Calculated properties

According to HSE06, shandite-type Co3InSnS2 has a calculated bandgap energy of 0.7 eV.

According to r²SCAN, La2C2Te (C2/c) has a calculated bandgap energy of 0.0 eV.

At the r²SCAN level, TiCuAl6 (P4/mmm) shows a calculated bandgap energy of 0.0 eV.

At the r²SCAN level, FrLuTe2 (P6_3/mmc) shows a calculated bandgap energy of 1.7 eV.

At the GW (G₀W₀@HSE06) level, C8H10N2O6 (P1) (at 3 GPa) shows a calculated bandgap energy of 5.4 eV.

At the vdW-DF3-opt1 level, AlSiCN (P3m1) (+1.5% (11-20) biaxial strain) shows a calculated bandgap energy of 3.2 eV.

At the r²SCAN level, a (11-20) film of IrRhNi2Al4 (about 8 Å thick ({110} on the underlying cubic axes), with Co for the outermost Al) shows a calculated bandgap energy of 0.0 eV.

According to HSE06, SrLa7Cu4Sn4O24 (Pm) has a calculated bandgap energy of 0.5 eV.

According to TASK, Cu2ZnSnS2Se2 (C2) has a calculated bandgap energy of 0.5 eV.

According to TASK, Pd2Pt2Al (C2/m) has a calculated bandgap energy of 0.0 eV.

At the HSE06 level, Sr3UO2(TeO3)4 (C2/c) shows a calculated bandgap energy of 3.7 eV.

In the lab, Cu2ZnGeSe2S2 (alloy, I-4) shows a band gap of 1.69 eV (film, external quantum efficiency edge). According to DD-RSH-CAM with spin-orbit coupling, Cu2ZnGeSe2S2 (Pmn2_1) has a calculated bandgap energy of 2.0 eV.

At the r²SCAN level, Ba2CaMnSe4 (P21/m) shows a calculated bandgap energy of 1.9 eV.

At the HSE06 level, ZnVGe (P4/nmm) shows a calculated bandgap energy of 0.0 eV.

According to optPBE-vdW, Mg2LaAg (F-43m) has a calculated bandgap energy of 0.0 eV.

According to HSE06, RhPt4Al5 (P4/mmm) has a calculated bandgap energy of 0.0 eV.

According to r²SCAN, Au4In3Sn3 (Cm) has a calculated bandgap energy of 0.0 eV.

At the LDA level, ordered Cd0.5Zn0.5S0.75Se0.25 (P3m1) shows a calculated bandgap energy of 0.6 eV.

At the HSE06 level, NbCoCuGa (F-43m) shows a calculated bandgap energy of 0.0 eV.

According to HISS, PbSc2GeO6 (R3) (using the PbSc2SnO6 cell parameters) has a calculated bandgap energy of 4.0 eV.

According to HSE06, ordered In0.5Ga0.5As0.5Sb0.5 (P4mm) has a calculated bandgap energy of 0.0 eV.

At the r²SCAN level, NiPtCuGa (F-43m) shows a calculated bandgap energy of 0.0 eV.

At the r²SCAN level, La12Cu6O25 (C2) shows a calculated bandgap energy of 0.2 eV.

Measurements on In2O3 (Ia-3) find a band gap of 2.8 eV (cubic). At the r²SCAN level, cubic In2O3 shows a calculated bandgap energy of 1.6 eV.

Measurements on Sn2P2Se6 (Pc) find a band gap of 2.0 eV (77 K). According to HSE06, Sn2P2Se6 (Pc) has a calculated bandgap energy of 2.0 eV.

According to HSE06, InZrF5 (P2_1/c) has a calculated bandgap energy of 4.2 eV.

According to optPBE-vdW, Ge2C (I-4m2) has a calculated bandgap energy of 0.0 eV.

At the HSE06 level, beta-TlB3O5 shows a calculated bandgap energy of 5.3 eV.

At the r²SCANh level, matlockite-type SrClF (P4/nmm) shows a calculated bandgap energy of 7.3 eV.

According to r²SCAN, FeCo4Al3 (P4/mmm) has a calculated bandgap energy of 0.0 eV.

According to r²SCAN, Li2SrZnF6 (R3) has a calculated bandgap energy of 6.2 eV.

Experiment gives CsBr (Pm-3m) a band gap of 7.18 eV. According to r²SCAN+rVV10, rock-salt CsBr has a calculated bandgap energy of 4.9 eV.